[HSE06] In8As7Sb [P-4m2], +2.4% biaxial strain in the (001) plane: calculated band-gap energy = 0.00 eV
[r2SCAN] KAg₂AsO₄ [I222]: volume per atom = 15.4 A^3/atom; vs measured: KAg2AsO4 (I-42m): volume = 15.42 Å³/atom (293 K, diffraction)
[HSE06] Mn₂Cm₂O₇ [Fd-3m]: max abs(mCm) within atomic spheres = 6.23 μB, magnitude of the largest Mn magnetic moment within atomic spheres = 2.83 μB
[r2SCAN] LuCu₂ScO₂Se₂ [P4mm]: E_above_hull = 54 meV/atom, crystal binding energy relative to isolated atoms = 5.42 eV/atom, density ρ = 7.30 g cm⁻³
[HSEsol] LaTaO₄ (lanthanum tantalate) [I4₁/a], (101)-oriented surface, 9.7 Å film (remark: doubtful: it includes the strain energy of another functional's geometry): γ_surf = 1.05 J/m^2
[r2SCAN] Mn₃RhAl₄ [P2/m]: per-atom electron population of the occupied Mn(3d) states = 5.8, band center ε_3d − EF of occupied Mn states = -2.40 eV, per-atom electron population of the occupied Rh(4d) states = 8.5, band center ε_4d − EF of occupied Rh states = -3.17 eV, per-atom electron population of the occupied Al(3p) states = 2.4, band center ε_3p − EF of occupied Al states = -3.89 eV
[r2SCAN+rVV10] K2TeCl5 [Cmcm]: band center ε_3p − EF of occupied Cl states = -3.78 eV
[r2SCAN] TaRhIrAl [I-4m2]: unscreened free-carrier plasma energy ħω_p = 3.11 eV, minimum principal-axis bare plasma energy ħω_p,min = 2.22 eV, position of the lowest plasmon resonance = 22.49 eV, solar absorptance of an opaque sample = 48 %, visible light transmittance of a 10 nm film = 19 %, hyperbolic spectral bandwidth Δ(ħω) = 0.00 eV
[r2SCAN] ZrFeGe₃ [Pbcm]: enthalpy of formation = -0.33 eV/atom
[r2SCAN+rVV10] C₁₁H₈N₂S [P2₁]: linear pressure coefficient of Eg = -199 meV/GPa, calculated hydrostatic deformation potential of the gap (dE_g/dlnV) = 2.14 eV, calculated volume deformation potential of the minimum direct band gap = 2.14 eV, bulk modulus of elasticity = 10.7 GPa
[r2SCAN with HSE06 band edges] Au₃ScO₆ [P-1], vacant O site (Va_O), site 2i at 0.32 0.65 0.67, in equilibrium with the phases into which the crystal would decompose: E_form (EF at midgap) = 1.75 eV
[r2SCAN+rVV10] Zr3PoCl7 [P1]: mean Zr Bader volume = 14.3 Å³, mean Po Bader volume = 44.4 Å³, mean Cl Bader volume = 30.0 Å³
[r2SCAN] La₂CoSn [R3m]: lowest zone-centre optic mode frequency (negative when imaginary) = 81.42 cm^-1
[r2SCAN, with independent particles] CaAl₂Si₂ [P-3m1]: optical constant k of the film at 193 nm = 2.32, Re(ñ) of the film at 193 nm = 0.66, thickness needed to block 193 nm light to OD 3 = 50 nm
[r2SCAN+rVV10] SrTiO₃ (100) (Pm-3m)/Y₃TaO₇ (010) (C222₁) interface: work of separation = 1.65 J/m^2, smallest cross-interface atomic separation = 1.78 Å, interface dipole = 0.265 eV
[r2SCAN] Rb₂K₃IO₆ [C2/m]: energy spacing of the two uppermost valence bands = 0.00 eV
[Hartree-Fock] LaVO₄ (lanthanum vanadate) [I4₁/a], O-site Cl (Cl_O), 12.5% Cl: calculated largest spacing between adjacent energy levels near the Fermi level = 13.20 eV, calculated occupied-unoccupied gap = 13.20 eV; vs measured: undoped LaVO4 (monoclinic monazite, P21/c): band gap = 3.4 eV (powder, 300 K, diffuse reflectance)
[r2SCAN] YZr4Ir5 [P4/mmm] (remark: elastically unstable): stiffness matrix element C11 = 141 GPa, stiffness matrix element C12 = 207 GPa, stiffness matrix element C13 = 149 GPa, stiffness matrix element C33 = 267 GPa, stiffness matrix element C44 = 45.0 GPa, stiffness matrix element C66 = 59.2 GPa
[r2SCAN] LaZnB5O10 [P21/c]: stiffness matrix element C44 = 93.4 GPa, stiffness matrix element C55 = 88.3 GPa, stiffness matrix element C66 = 87.0 GPa, stiffness matrix element C15 = 38.1 GPa, stiffness matrix element C25 = 3.8 GPa, stiffness matrix element C35 = 7.6 GPa
[r2SCAN with spin–orbit coupling] YMnGa₂ [Cmcm]: orbital contribution to the Y magnetic moment with spins oriented along the c axis = -0.001 μB
[r2SCAN+rVV10] CuAl₂ (110) (I4/mcm)/BaGeO₃ (001) (P2₁2₁2₁) interface (remark: this method failed a lab check: work of separation): work of separation = 0.866 J/m^2
[r2SCAN+U and HSE06] YMnF7 [P21/c]: strongest infrared line wavenumber = 608 cm^-1, integrated molar absorption coefficient of the strongest IR band = 755 km/mol, ΣI_IR = 3684 km/mol, highest polar LO phonon frequency = 729 cm^-1
[HSE06] MgMn3CrO8 [Cm]: calculated Eg^dir = 2.65 eV
[GFN1-xTB (tight binding)] Si₂C (disilicon carbide) [I-4m2], Si-site Ga (Ga_Si) (next to 4 C), 1 in 20: density of states within about 0.4 eV of the Fermi energy = 0.167 states/eV per atom